DFT results

- FeSr₂O₃I (space group No. 107): r2SCANh Eg (r2SCANh) 3.60 eV
- Al₃CuIr (space group No. 156): PET-OMat-S (machine-learned potential) minimum optical phonon frequency ω_min at the Γ point (imaginary modes negative) 130.2 cm-1
- ZnSe, (001) plane strained biaxially by +2.25%: Stillinger-Weber (force field) ΔE vs. the undeformed cell 6.836 meV/atom, mean in-plane stress σ∥ (positive = tensile) 2.179 GPa
- NiFeO(AsO4) (space group P-1): HSE06 calculated lowest direct bandgap 3.06 eV, density 5.13 g cm⁻³
- Al₂PAs (space group No. 156): PBEsol electron effective mass m* 0.32 mₑ
- delafossite InAgO₂ (space group No. 166), (0001) plane strained biaxially by -0.5%: PBE volume 15.3 Å3/atom [measured: unstrained InAgO2 (R-3m): volume = 14.63 Å³/atom (diffraction)]
- Sr(OH)2·2H2O (space group Aea2): r2SCAN+rVV10 calculated band gap Eg 4.50 eV
- Fe3O3(OH)2 (space group P21/m): r2SCAN+U (remark: the magnetic order is undecided) largest atom-resolved magnetic moment 3.98 μB, net magnetization 0.12 T, FM stabilisation energy against the most favourable competing order -43 meV per magnetic atom